formula & space group & system & method & result & observed \\
\hline
rhombohedral potassium cadmium trifluoride (KCdF3) & R-3c & temperature: 300 & PET-OMAD, anharmonic (SCPH), at 300 K (on a structure that the potential relaxed and DFT didn't) & equilibrium volume at 300 K (SCPH, MLIP) 16.66 A^3/atom; vibrational entropy at 300 K from SCPH with a machine-learning potential 171.5 J/(mol K) & KCdF3 (Pnma): volume 16.13 Å³/atom (diffraction) \\
filled skutterudite LaP$_{12}$Ru$_4$ & - & - & r2SCAN, quasi-harmonic to first order, at constant pressure, with the electrons' part, if any & heat capacity at constant pressure at 300 K (r2SCAN) 366 J/(mol K) & - \\